Simulation summary

Calculations on NaLiAu4 (space group F-43m) with r2SCAN yield a volume of 19.6 A^3/atom.

With PBEsol, we obtain for rock-salt PbTe (space group Fm-3m) a m$_{e}$* of 0.12 m₀. As measured, it has an electron mass of 0.21 m_e (halite, density-of-states).

Calculations on Al$_{2}$O$_{3}$ (space group Pna2$_{1}$) with r2SCAN yield a ΔE$_{f}$ of -3.28 eV per atom. When it is measured, the formation enthalpy is -397 kcal/mol, or -3.44 eV/atom (κ, 298 K).

Calculations on KYCdTe$_{3}$ (space group Cmcm) with r2SCAN+rVV10 yield a mass density of 5.11 g/cm3, a formation energy with respect to competing phases of 23 meV atom⁻¹ and an E$_{coh}$ per atom of 3.61 eV per atom.

Calculations on BaSbO$_{3}$Br (space group R$\bar{3}$) with an independent-particle absorption spectrum (r2SCAN, shifted to HSE06's gap) (remark: by direct transitions alone, 0.08 eV above the indirect gap) yield a photon energy at α = 1 × 10⁴ cm⁻¹ of 4.24 eV.

Calculations on KNi4Se3 (space group P4/mmm) (double counting: fixed, kelvin: 600) with PBEsol+DMFT at 600 K with a fixed double counting yield a DMFT magnetic-ion character of the band-edge states (lesser of the two edge values, 0 if there is no gap or a broad band defines it) of 0.0 %.

With HSE06, we obtain for Cs$_{2}$Si$_{2}$S$_{5}$ (space group I$\bar{4}$2m) a calculated band gap of 3.88 eV.

Calculations on AgCuSn (space group R3m) with PBE yield a mean density of states in a window of roughly ±0.2 eV centred on E$_{F}$ of 0.334 states/eV per atom and a mean Fermi speed of 9.417 10⁵ m/s.

Calculations on BaMnPdAs2 (space group P4/nmm) with r2SCAN yield a mass density of 6.44 g/cm3, a formation energy with respect to competing phases of 33 meV atom⁻¹, an E$_{coh}$ per atom of 3.91 eV per atom and an electronic DOS g(E$_{F}$) of 0.39 per eV per atom.

Calculations on Bi$_{2}$OS$_{2}$ (space group P4/nmm) with DD-RSH-CAM with spin-orbit coupling yield a calculated band gap of 0.67 eV. Experimentally, it has a band gap of 0.99 eV (tetragonal layered, CeOBiS2 type, powder, diffuse reflectance).

With PBEsol, we obtain for Na$_{4}$MnN$_{2}$S (space group P4/mmm) a mean density of states in a window of roughly ±0.2 eV centred on E$_{F}$ of 0.233 states/eV per atom.

Calculations on SrPb (space group Cmcm) with r2SCAN yield a mass density of 6.70 g/cm3, a formation energy with respect to competing phases of -63 meV atom⁻¹, an E$_{coh}$ per atom of 3.03 eV per atom and an electronic DOS g(E$_{F}$) of 0.34 per eV per atom.

With GW (G₀W₀@r2SCAN), we obtain for BaPr2Sc2O7 (space group P42/mnm) (remark: 4f levels left out) a calculated band gap of 5.94 eV.

Calculations on SrHfS$_{2}$ (space group P6$_{3}$/mmc) with r2SCAN+rVV10 yield a mass density of 6.67 g/cm3, a formation energy with respect to competing phases of 233 meV atom⁻¹, an E$_{coh}$ per atom of 5.58 eV per atom and an electronic DOS g(E$_{F}$) of 0.02 per eV per atom.

Calculations on defect chalcopyrite ZnIn$_{2}$Se$_{4}$(100) surface with r2SCAN+rVV10 yield a surface semilocal ionization energy of 6.61 eV and a surface electron affinity (semilocal DFT) of 5.14 eV.

Calculations on double perovskite Ba$_{2}$LuNbO$_{6}$ with r2SCAN yield a total magnetic moment per atom of 0.00 Bohr magnetons per atom.